Computed values

[optB88-vdW] magnesium arsenide (Mg₃As₂) (C2/m, #12): cell volume per atom = 21.8 A^3/atom [lab value: Mg3As2 (Pn-3m): volume = 22.70 Å³/atom (diffraction)]
[r²SCAN+U] Ba₃La₂Fe₃O₁₂ (P1, #1): ρ = 6.38 g cm⁻³, decomposition energy ΔEd (compound minus competing phases) = 72 meV atom⁻¹
[at 0 K, r²SCAN] GeB₅O₇F₃ (Cc, #9): largest clamped electro-optic coefficient = 6.74 pm/V, maximum clamped electro-optic figure of merit n³r = 30.3 pm/V, maximum clamped n³r/ε (ε along the applied field) = 4.16 pm/V
[r²SCAN+rVV10] Sb2O3 (P321): calculated Eg^dir = 3.63 eV [lab value: Sb2O3 (orthorhombic, Pccn): optical gap = 3.3 eV]
[SevenNet-l3i5+D3(BJ) (machine-learned potential)] ordered Ge₀.₅Si₀.₅O₂ (Cmmm, #65), (001) biaxial strain, ε = +2%: cell volume per atom = 8.9 A^3/atom
[r²SCAN] potassium tetraiodopalladate (K₂PdI₄) (P4/mmm, #123): magnetization M = 0.00 Bohr magnetons per atom
[r²SCAN, from the optical spectrum] YCu₂Al (Fm3̄m, #225): conduction-electron plasma energy = 4.98 eV
[r²SCAN] Ti4VW4 (I4/mmm): cell volume per atom = 15.9 A^3/atom
[r²SCAN] ZnMoTeO₆ (P2₁2₁2, #18): ρ = 5.37 g cm⁻³, decomposition energy ΔEd (compound minus competing phases) = 4 meV atom⁻¹, E_coh = 4.59 eV/atom [lab value: density = 5.412 g/cm³ (orthorhombic, from X-ray cell)]
[r²SCAN+SOC] Zr2TaWN2 (P4mm): formation energy per atom = -0.54 eV/atom
[PBEsol] L21 HfPd₂Al (remark: without LO-TO splitting): highest optical phonon frequency at Γ = 241 cm^-1
[r²SCAN] SCBO (SrCu₂(BO₃)₂) (I4̄2m, #121): formation energy per atom = -2.10 eV/atom
[HSE06] AgTe (P2₁/c, #14): calculated Eg^dir = 1.22 eV [lab value: AgTe (orthorhombic, Pnma): band gap = 0.73 eV]
[r²SCAN] Mg4CdTe5 (R3m): decomposition energy ΔEd (compound minus competing phases) = 0 meV atom⁻¹
[r²SCAN] rhombohedral K₂Sn₂O₃: electron effective mass = 0.48 mₑ
[PBE+D3] ordered Mg₀.₈Cd₀.₂O (Immm, #71): hole effective mass (harmonic mean over directions) = 1.803 mₑ
[HSE06] Dion–Jacobson layered perovskite CsBa₂Nb₃O₁₀: calculated bandgap = 2.76 eV [lab value: optical gap = 3.25 eV (with about 10% of Ba₃Nb₅O₁₅ in the sample, at an unstated temperature, by diffuse reflectance, on a powder)]
[r²SCAN] Hf₂TiCS₂ (R3̄m, #166): formation energy per atom = -1.46 eV/atom
[Boltzmann equation in PET-MAD (on a structure that the potential relaxed and DFT didn't)] SLAO (SrLaAlO₄) (I4mm, #107), temperature: 600: phonon mean-free-path at a normalised accumulated thermal conductivity of 0.5 at 600 K (Peierls–Boltzmann equation, ML interatomic potential) = 11.2 nm
[r²SCAN+rVV10] tetraindium tritelluride (In₄Te₃) (Pnnm, #58): calculated bandgap = 0.33 eV [lab value: band gap = 0.48 eV (In4Se3 type, orthorhombic, direct)]
[HSE06] half-Heusler sodium zinc antimonide: cell volume per atom = 23.4 A^3/atom [lab value: NaZnSb (P4/nmm): volume = 24.61 Å³/atom (diffraction)]
[HSE06] Sc₂Ta₄O₂Se₁₁ (P1̄, #2): calculated Eg^dir = 1.00 eV, calculated E_gap with SO coupling = 0.94 eV
[r²SCAN] SrAl₂Si₂ (I4/mmm, #139): formation energy per atom = -0.29 eV/atom
[HSE06] K2ThMo3O12 (C2/c): calculated Eg^dir = 5.06 eV
[r²SCAN] MgPo (P63mc): ρ = 5.25 g cm⁻³, decomposition energy ΔEd (compound minus competing phases) = -402 meV atom⁻¹, E_coh = 2.72 eV/atom [lab value: MgPo (NiAs type, P63/mmc): density = 6.7 g/cm³ (calculated from lattice parameters)]
[revPBE] CsN₂ (I4/mmm, #139), keeping the CsO₂ lattice: density of states within about 0.2 eV of the Fermi energy = 0.830 states/eV per atom, mean Fermi velocity ⟨vF⟩ = 3.004 10⁵ m/s, isotropically averaged Drude plasma energy = 3.116 eV, in-plane Drude plasma frequency = 2.753 eV, Drude plasma energy ħω_p along the c axis = 3.740 eV, ρ0λ averaged over transport directions = 17.75 10⁻¹⁶ Ω m²
[r²SCAN] CoNiSi₄ (P4/mmm, #123): ρ(300 K) for 8 nm × 8 nm wire from r2SCAN = 23.4 μΩ-cm
[r²SCAN] lithium monoarsenide (LiAs) (P2₁/c, #14): formation energy per atom = -0.57 eV/atom
[optB88-vdW] SnGe₂Te₃ (P1, #1), P1-ordered, unlike-pair fraction 50%: energy relative to the Cm ordering = -1.600 meV atom⁻¹
[r²SCAN] Sr₂ScSbO₆ (Fm3̄m, #225): magnetization M = 0.00 Bohr magnetons per atom
[PET-OMAD-S (machine-learned potential)] zinc-blende ZnS: arithmetic mean of the Voigt and Reuss shear moduli = 33.46 GPa, Young's modulus (Voigt–Reuss–Hill average) = 87.48 GPa, c11 = 102.5 GPa, c12 = 62.29 GPa, c44 = 47.07 GPa, Poisson's ratio from the Hill-averaged bulk and shear moduli = 0.307 [lab value: shear modulus = 31.5 GPa (sphalerite, 298 K), Young's modulus = 74.5 GPa (zinc blende), C11 = 107.9 GPa (cubic, single crystal, 298 K), C12 = 62.7 GPa (zinc blende), C44 = 43.6 GPa (cubic, single crystal), Poisson's ratio = 0.32 (polycrystal, 298 K, multispectral grade, vapor deposited)]
[r²SCAN] LiCaN (Pnma, #62): high-frequency dielectric constant = 5.27